First-principles data

| Crystal | Space group | Method | Rigidity modulus μ of the isotropic aggregate [GPa] | Young's modulus (isotropic average) [GPa] | Orientation-averaged Poisson's ratio | Elastic constant C$_{11}$ [GPa] | Elastic constant C$_{12}$ [GPa] | Elastic constant C$_{13}$ [GPa] | lab value |
|---|---|---|---|---|---|---|---|---|---|
| Rh | Fm-3m | HSE06 hybrid DFT | 174 | 437 | 0.253 | 475 | 205 | 205 | shear modulus = 147 GPa (fcc), Young's modulus = 379 GPa (293 K, low reliability), Poisson's ratio = 0.27, C11 = 412.6 GPa (single crystal, 300 K), C12 = 194 GPa (single crystal) |